{"compound": "Ag2GaBSSe3", "space_group": "No. 1", "system": "biaxial ε∥ = -1%, (001) plane", "method": "MACE-MPA-0 (machine-learned potential)", "atomic volume [Å3/atom]": 22}
{"compound": "ScWN2", "space_group": "No. 194", "method": "r²SCAN", "atomic volume [Å3/atom]": 10}
{"compound": "Gd2Au4O9", "space_group": "No. 136", "method": "r²SCAN", "atomic volume [Å3/atom]": 14}
{"compound": "InAl3PAs3", "space_group": "No. 25", "system": "-1% uniaxial strain parallel to [010]", "method": "r²SCAN", "atomic volume [Å3/atom]": 23}
{"compound": "Fr4ClBr3", "space_group": "Pm-3m", "method": "vdW-DF2", "atomic volume [Å3/atom]": 52}
{"compound": "Nb4GaC2As", "space_group": "P-6m2", "method": "BEEF-vdW", "atomic volume [Å3/atom]": 15}
{"compound": "CsClF6", "space_group": "No. 166", "system": "-2% uniaxial strain parallel to [11-20]", "method": "PBEsol", "remark": "doubtful: two programs disagree under PBEsol", "atomic volume [Å3/atom]": 18}
{"compound": "SiAsS", "space_group": "No. 2", "system": "-1.2% uniaxial strain parallel to [100]", "method": "rVV10", "atomic volume [Å3/atom]": 24}
{"compound": "CuFeO2", "space_group": "C2/m", "experimental value": "CuFeO2 (R-3m): volume = 11.41 Å³/atom (diffraction)", "method": "PBEsol", "atomic volume [Å3/atom]": 11}
{"compound": "BTe", "space_group": "P-3m1", "method": "rev-vdW-DF2", "atomic volume [Å3/atom]": 21}
{"compound": "aluminum niobate (AlNbO4)", "space_group": "No. 13", "method": "BLYP", "atomic volume [Å3/atom]": 11}
{"compound": "Zn7S4Se3", "space_group": "R3m", "method": "Stillinger-Weber (force field)", "atomic volume [Å3/atom]": 21}